palladium(II) selenide [P4_2/mbc], Se-site N (NSe), 8g site at (0.4, 0.9, 0.25) by r²SCAN with HSE06 band edges → (+/0) level relative to the valence band maximum 0.53 eV, (+/0) level's depth below the conduction band minimum 0.39 eV, (0/−) level relative to the valence band maximum 0.66 eV, (0/−) level's depth below the conduction band minimum 0.26 eV
Ba5Pt2Ag [I4/mcm] by r²SCAN → mean atomic volume 37 Å^3/atom
Ta2Se8I [I422] by r²SCAN+rVV10 → mean Bader basin volume V_Bader of Ta 13.0 Å³, mean Bader basin volume V_Bader of Se 27.7 Å³, mean Bader basin volume V_Bader of I 42.7 Å³
La2AgO4 [I4/mmm] by r²SCAN → visible light transmission (VLT) through a 10 nm film 93 %, spectral width of the hyperbolic regime 1.41 eV, avg. Im ε_inter for λ from 800 to 2500 nm 0.03
Gd3AlVS7 [P6_3] by r²SCAN (remark: without LO-TO splitting) → highest optical phonon frequency at Γ 480 cm^-1
ScIn2GaN4 [C2/m], +3% (010) biaxial strain, out-of-plane dimension fixed by GGA-PBEsol (remark: doubtful: two programs disagree under PBEsol) → total energy per atom referenced to zero strain 26.57 meV/atom
BaRh6Ga12 [R-3m] by r²SCAN → mean Bader charge on barium atoms 1.27 e, mean Bader charge on rhodium atoms -0.91 e, mean Bader charge on gallium atoms 0.35 e
NbRuSb half-Heusler, Ru vacancy defect (VRu), at the chemical potential limit most favorable to the defect by r²SCAN with HSE06 band edges → ΔE_f(q = +2) with the Fermi energy at the VBM 0.79 eV, ΔE_f(q = +1) with the Fermi energy at the VBM 1.79 eV, ΔE_f(q = 0) with the Fermi energy at the VBM 2.81 eV
Y4MnOSe6 [P6_3mc] by r²SCAN → 1D u_rms(Y) at 298 K 0.123 Å, 1D u_rms(Mn) at 298 K 0.111 Å, 1D u_rms(O) at 298 K 0.087 Å, 1D u_rms(Se) at 298 K 0.105 Å
Ag2CdSiSe3S [Cm], S-site P (PS) by r²SCAN+rVV10, against HSE06's band edges → energy of the defect's acceptor level (E_VBM = 0) 0.81 eV, deepest defect transition level, from the nearer of the VBM and CBM 0.70 eV, defect-related photoluminescence (PL) peak energy 0.60 eV, classical barrier for nonradiative carrier capture 0.42 eV
spiroffite-type Co2Te3O8 by PBEsol+DMFT at 600 K with no U on the anions, paramagnetic, at long wavelengths → zero-frequency electronic refractive index n(0) within DMFT 2.22
SrPd2P2 [P4/mmm] by r²SCAN (remark: metallic, and in good metals electrons carry most of the heat) → electronic part of the thermal conductivity at room temperature derived from the electrical resistivity via the W–F law 25 W m⁻¹ K⁻¹, Pugh's ratio B/G 2.31, longitudinal sound velocity 4.83 km/s, shear-wave speed c_s 2.53 km/s, average sound speed v_avg 2.83 km/s, Debye temperature (Θ_D) 322 K, minimum lattice thermal conductivity 0.81 W m⁻¹ K⁻¹ [observed: SrPd2P2 (I4/mmm): Debye temperature = 302 K (single crystal, calorimetric, relaxation calorimetry)]
amorphous SiN1.333, B interstitial (B(i)), site-averaged by HSE06 (remark: this method missed its lab check in oxides; a learned potential made the glass; often inside a band) → ε_vert(+2→+3) − E_VBM -0.67 eV, E_CBM − ε_vert(+2→+3) 4.84 eV
Y2IrNi [Fm-3m], Y-site Zr (ZrY), 1/16 substitution by r²SCAN → energy of substitution -0.1 eV
Tm5Ir3 [P6_3/mcm], 193Ir Mössbauer spectrum by r²SCAN → Ir Mössbauer isomer shift with respect to iridium metal 2.41 mm/s
YCuSe2 [C2/m] by r²SCAN → average Y vibrational frequency ω_av 141 cm^-1, average Cu vibrational frequency ω_av 110 cm^-1, average Se vibrational frequency ω_av 148 cm^-1
gadolinium cuprate [I4/mmm] by r²SCAN → mean density of states in a window of roughly ±0.2 eV centred on E_F 0.099 states/eV per atom, DOS spin polarization near E_F -4.07 %, highest spin moment of any atom 6.847 μ_B
Sr5Sb3F [I4/mcm] by HSE06+SOC → Seebeck tensor component S_aa at 600 K without doping 232 uV/K, Seebeck tensor component S_aa at 900 K without doping 126 uV/K, Seebeck coefficient along c at zero doping and T = 600 K -595 uV/K, Seebeck coefficient along c at zero doping and T = 900 K -489 uV/K
USnTe4 [Cmc2_1] by r²SCAN+rVV10 → Sn-site V_zz 6.06 ×10²¹ V/m², Sn-site field-gradient asymmetry parameter 0.69
Sn2SiGe5 [Cm] by GGA-PBEsol → mean atomic volume 25 Å^3/atom
silicon [Cmcm] by r²SCAN (remark: doubtful: it includes the strain energy of another functional's geometry) → structural energy difference relative to the Pm-3m form 0.20 meV/atom
Pd3Au2Ga8 [Cmmm] by r²SCAN → reflectance at a wavelength of 450 nm 66 %, reflectance at a wavelength of 550 nm 64 %, reflectance at a wavelength of 633 nm 64 %, reflectance at a wavelength of 650 nm 65 %
Ti4SiBi2 [I4/mcm] by r²SCAN → magnetic moment 0.0 μ_B/atom
ZrV3O9 [Cc] by HSE06 → calculated minimum vertical gap between the valence and conduction bands 2.15 eV, crystallographic density D_x 2.89 g/cm^3, formation energy with respect to competing phases 40 meV/atom